r2SCAN predicts that quadruple perovskite SrCu3Ru4O12 has a highest mode slope of 4.7 cm-1/GPa, a highest mode Gruneisen parameter of 1.87, a least Gruneisen parameter of modes from 50 cm-1 of -0.05 and a bulk modulus of 234 GPa.
r2SCAN predicts that DyPdPb (P-62m, No. 189) has a highest mode slope of 3.4 cm-1/GPa, a highest mode Gruneisen parameter of 2.20, a least Gruneisen parameter of modes from 50 cm-1 of 1.5 and a bulk modulus of 93 GPa.
r2SCAN predicts that YIrAl (Pnma, No. 62) has a highest mode slope of 4.1 cm-1/GPa, a highest mode Gruneisen parameter of 1.75, a least Gruneisen parameter of modes from 50 cm-1 of 1.2 and a bulk modulus of 129 GPa.
r2SCAN+rVV10 predicts that AgPb4O4Cl (P4/n, No. 85) has a highest mode slope of 5.2 cm-1/GPa, a highest mode Gruneisen parameter of 0.22, a least Gruneisen parameter of modes from 50 cm-1 of -0.2 and a bulk modulus of 24 GPa.
r2SCAN gives Zr2Fe3Ge (P63/mmc, No. 194) a highest mode slope of 4.8 cm-1/GPa, a highest mode Gruneisen parameter of 2.08, a least Gruneisen parameter of modes from 50 cm-1 of 0.96 and a bulk modulus of 134 GPa.
r2SCAN+rVV10 gives Bi2Te3 (Fmm2, No. 42) a highest mode slope of 3.2 cm-1/GPa, a highest mode Gruneisen parameter of 0.60, a least Gruneisen parameter of modes from 50 cm-1 of 0.4 and a bulk modulus of 26 GPa. In the lab, Bi2Te3 (R-3m) shows a bulk modulus of 37.4 GPa (at room temperature).
r2SCAN gives Ba3V4O13 (C2/c, No. 15) a highest mode slope of 5.3 cm-1/GPa, a highest mode Gruneisen parameter of 0.23 and a bulk modulus of 42 GPa.
r2SCAN+rVV10 predicts that CuInSiTe4 (I-4, No. 82) has a highest mode slope of 5.7 cm-1/GPa, a highest mode Gruneisen parameter of 0.55, a least Gruneisen parameter of modes from 50 cm-1 of -0.2 and a bulk modulus of 34 GPa.
r2SCAN gives Li3CeSb2 (P-3m1, No. 164) a highest mode slope of 11.1 cm-1/GPa, a highest mode Gruneisen parameter of 1.29, a least Gruneisen parameter of modes from 50 cm-1 of 1.1 and a bulk modulus of 43 GPa.
r2SCAN predicts that MgZnO2 (R-3m, No. 166) has a highest mode slope of 3.8 cm-1/GPa, a highest mode Gruneisen parameter of 1.21, a least Gruneisen parameter of modes from 50 cm-1 of 1.21 and a bulk modulus of 179 GPa.
r2SCAN predicts that K2(HCO3)F·H2O (P21/m, No. 11) has a highest mode slope of -0.4 cm-1/GPa, a highest mode Gruneisen parameter of 0.00, a least Gruneisen parameter of modes from 50 cm-1 of -0.9 and a bulk modulus of 27 GPa.
r2SCAN predicts that LuNiPb (P-62m, No. 189) has a highest mode slope of 4.2 cm-1/GPa, a highest mode Gruneisen parameter of 2.34, a least Gruneisen parameter of modes from 50 cm-1 of 1.2 and a bulk modulus of 97 GPa.